With r²SCAN with HSE06 band edges, we obtain for As on S's site in YPS in Pnma (site 4c at 0.49 0.25 0.69) a unpaired electrons (charge +1) of 0.00, a unpaired electrons (charge 0) of 1 and a unpaired electrons (charge -1) of 0.00. With DFT-PBEsol, we obtain for SnCoLa2 in Pnma a calculated band gap of 0.0 eV. With r²SCAN+rVV10, we obtain for melt-quenched amorphous In0.59Zn0.41O1.295 (remark: a learned potential made the glass; this method failed its lab check; its conductivities tend to be low) a Allen-Feldman thermal conductivity (100 K) of 0.458 W/(m K), a Allen-Feldman thermal conductivity (150 K) of 0.591 W/(m K), a Allen-Feldman thermal conductivity (200 K) of 0.681 W/(m K), a Allen-Feldman thermal conductivity (250 K) of 0.741 W/(m K), a Allen-Feldman thermal conductivity (400 K) of 0.830 W/(m K) and a Allen-Feldman thermal conductivity (500 K) of 0.855 W/(m K). With r²SCAN with HSE06 band edges, we obtain for a film of VPd3 on Si(111) (remark: this method failed its lab check) an electron barrier of 0.53 eV and a hole barrier of 0.59 eV. Calculations on NpTlRbF6 in P-31c with r²SCAN+U yield an energy above hull of 64 meV/atom and a density of 5.62 g/cm³. Calculations on Bi4Sb3Te in Pm with r²SCAN+rVV10 yield a calculated band gap of 0.0 eV. With DFT-PBEsol, we obtain for ScTiN in P-6m2 a volume of 14 Å³/atom. With DFT-r2SCAN, we obtain for Ag6GeO8Se in I41/amd an energy of formation of -0.6 eV/atom. Experiment gives MnMgGe (P4/nmm) a volume of 17.21 Å³/atom (diffraction). Calculations on MnMgGe in P4/nmm with DFT-r2SCAN yield a volume of 18 Å³/atom. With DFT-r2SCAN, we obtain for Sn4Co2Fe in I4/mmm (remark: doubtful) a lowest optical phonon at the zone centre (negative if imaginary) of -35.38 cm⁻¹. Calculations on the mercury vacancy (V_Hg) in SnHgAg2Te3S in Cm with r²SCAN+rVV10 with HSE06 band edges (remark: further charges may be stable) yield a transition level above valence band (0/-2) of 0.24 eV and a transition level below conduction band (0/-2) of 0.31 eV. With DFT-r2SCAN, we obtain for SnAuMg4 in Pnma a states at the Fermi level per eV per atom of its element (Au 5d) of 0.027, a states at the Fermi level per eV per atom of its element (Sn 5s) of 0.035 and a states at the Fermi level per eV per atom of its element (Sn 5p) of 0.56. Calculations on AlSc4N2S in P-6m2 with DFT-r2SCAN yield a bulk modulus of 127 GPa. Calculations on SnNa2MgSe4 in I-4 with DFT-r2SCAN yield a mean electron mass of 0.31 m_e. Calculations on CdCl2-type CoCl2 in R-3m (at 300 K) with r²SCAN+U+rVV10 yield a lattice thermal conductivity (a) of 8.2 W/(m K), a lattice thermal conductivity (b) of 8.2 W/(m K) and a lattice thermal conductivity (c) of 1.3 W/(m K). With r²SCAN+rVV10 with HSE06 band edges, we obtain for the hydrogen interstitial (H_i) in Tl2Rb3I5 in C2/m (in the growth regime where the defect forms most readily) a formation energy with Fermi level in mid gap of 2.21 eV.